Compound; Symmetry; System; Functional; Result; lab value
NdOSbZn; P4/nmm, #129; temperature: 600; a constant relaxation time in r²SCAN with spin-orbit coupling; S (undoped, T = 600 K) -90 μV K⁻¹; -
VOCl; Pmmn; -; r²SCAN+rVV10; "maximum atomic magnetic moment μ_max 1.48 μB; spontaneous magnetization 0.00 T; lowest energy among non-FM spin configurations, referenced to FM -19.2 meV per magnetic atom"; ordered moment = 1.3 μB (for V, roughly, at 2 K, by neutron diffraction, on a powder)
Sb2SiO5; C2/c; -; DFT-PBEsol; mean atomic volume 17 Å³/atom; -
GaSSeTl; P3m1, #156; 2D form, number of layers: 4; PBE+D3(BJ); energy of cleavage 0.3 J m⁻²; -